IrOsSbTeS₂ [Pca2₁, no. 29], (0 1 0)-oriented surface; r2SCAN+rVV10; surface energy per unit area 1.26 J/m2
Ba5P9 [Fdd2]; r2SCAN+rVV10; max. phonon frequency 472 cm⁻¹; average phonon frequency ⟨ω⟩ 181 cm⁻¹; first-moment Debye temperature 347 K; width of the largest phonon bandgap 121 cm⁻¹; zero-point energy 33.7 meV per atom; isochoric specific heat capacity (298 K) 0.331 J g⁻¹ K⁻¹
Ni3CoTe8 [R-3]; r2SCAN; maximum on-site magnetic moment 1.04 μB; magnetisation μ0M 0.01 T; abs(P(EF)) 39 %; energy of the lowest non-ferromagnetic order relative to the ferromagnetic state -31 meV per magnetic atom
Rh₃Zn₂Ga intermetallic [Cmmm, no. 65]; r2SCAN; mean atoms-in-molecules (AIM) basin volume for Rh 16.2 Å3; mean atoms-in-molecules (AIM) basin volume for Zn 10.4 Å3; mean atoms-in-molecules (AIM) basin volume for Ga 10.7 Å3
BaCa3Au [Pm-3m]; r2SCAN; magnetic moment 0.06 μ_B/atom
MgMn₂(PO₄)₂F₂ [P-1, no. 2]; r2SCAN+U; logarithmic derivative of the magnetic moment with respect to volume 0.16; bulk modulus under hydrostatic loading 89.2 GPa
Mn2Pd3Pt4 [C2/m]; r2SCAN+SOC; magneto-crystalline anisotropy energy density K_MCA 2.74 MJ/m³; E_MCA 1.2 meV per magnetic atom
zinc tin diarsenide [P-4m2, no. 115]; r2SCAN+rVV10; Zn 3d orbital occupancy per atom 10; zinc 3d band centre (filled states only, valence band top at zero) -7.03 eV; Sn 5s orbital occupancy per atom 1.3; tin 5s band centre (filled states only, valence band top at zero) -8.16 eV; Sn 5p orbital occupancy per atom 2.2; As 4s orbital occupancy per atom 1.7
cobalt zinc aluminum boride (Co₅Zn₂AlB₂) [P4/mbm, no. 127]; r2SCAN; bandwidth of hyperbolic dispersion 0.00 eV; average interband contribution to Im(ε) in the 800–2500 nm range 29
CaPtGeSi [Cmcm, no. 63]; r2SCAN; mean atoms-in-molecules (AIM) basin volume for Ca 13.7 Å3; mean atoms-in-molecules (AIM) basin volume for Pt 26.5 Å3; mean atoms-in-molecules (AIM) basin volume for Ge 25.4 Å3; mean atoms-in-molecules (AIM) basin volume for Si 11.9 Å3
copper nickel telluride (CuNiTe₂) [P-4m2, no. 115]; r2SCAN+rVV10; Cu 3d PDOS at EF (states/eV/Cu atom) 0.25; Ni 3d PDOS at EF (states/eV/Ni atom) 1.07; Te 5s PDOS at EF (states/eV/Te atom) 0.016; Te 5p PDOS at EF (states/eV/Te atom) 0.68
dilead trioxide [R-3, no. 148]; r2SCAN+rVV10; volume 16.9 Å³/atom; vs experimental value: Pb2O3 (P21/c): volume 15.28 Å³/atom (diffraction)